When Hf4Sn3B4 (P-6m2) is calculated with DFT-r2SCAN, the average volume per atom is 15.7 A^3/atom. When β-Sn (I41/amd) (ε_biax = +4.5% in the (001) plane, all other strains zero) is calculated with DFT-r2SCAN, the lowest zone-centre optic mode frequency (negative when imaginary) is 40.04 cm-1. We ran DFT-r2SCAN on CsLiHfSe2S (Cmcm) and found that its shear modulus is 23 GPa and its elastic modulus is 56 GPa. When BeWN2 (P63mc) is calculated with DFT-r2SCAN, the shear modulus is 195 GPa and the elastic modulus is 483 GPa. When TlCu3O2 (R-3m) is calculated with DFT-PBE, the lowest zone-centre optic mode frequency (negative when imaginary) is 57.02 cm-1. When NdNi2SnSb (P4/nmm) is calculated with DFT-r2SCAN, the density is 8.53 g/cc, the decomposition energy ΔEd (compound minus competing phases) is 11 meV per atom and the electronic density of states at the Fermi level N(EF) is 0.43 per eV per atom. We ran DFT-r2SCAN on MgZn (P63/mmc) and found that its width of the energy window where the principal components of Re ε differ in sign is 0.00 eV, its CIE 1976 a,b chroma is 1, its perceptual lightness L* is 94, its CIELAB a* is -1, its yellowness (b*) is 1 and its plasma energy (minimum over polarisation directions) is 6.06 eV. We ran DFT-PBE on Cs8S3 (Pm-3m) and found that its magnetic moment is 0.00 Bohr magnetons per atom. We ran r²SCAN+U on Mn2SnO6 (P42/mnm) and found that its largest local moment is 2.58 μB, its μ0M is 0.00 T and its min(E_non-FM) − EFM is -22 meV per magnetic atom. When IrS2 (Pnma) is calculated with DFT-PBEsol, the unit-cell parameter a is 19.72 Å, the b-axis length is 3.575 Å and the unit-cell parameter c is 5.604 Å. In the lab, it shows a = 19.791, b = 3.567, c = 5.624 Å (diffraction, on the paper's own axes). We ran r²SCANh on LiBiSe2 (P-3m1) and found that its average volume per atom is 24.4 A^3/atom. We ran r²SCAN+U on BiMnO3 (P21/c) and found that its density is 8.40 g/cc and its decomposition energy ΔEd (compound minus competing phases) is 22 meV per atom. In experiments on BiMnO3 (perovskite), the density is 8.43 g/cm³ (from unit-cell volume). We ran DFT-PBEsol on LiMg (P-6m2) (at the lattice parameters of LiPt) and found that its avg. NN distance rNN is 2.620 Å and its mean distance d_avg of the 12 nearest atoms from the Mg site is 2.671 Å. When Sc2UO5F2 (P4/mmm) is calculated with DFT-r2SCAN, the magnetic moment is 0.00 Bohr magnetons per atom. We ran r²SCAN+rVV10 on Li2AgCuTe4 (Pnma) (spin-unpolarized) and found that its formation energy from the elements is -0.41 eV/atom. When AlSbO4(011) (P2/c) is calculated with r²SCAN+rVV10, the surface energy σ is 1.81 J m⁻².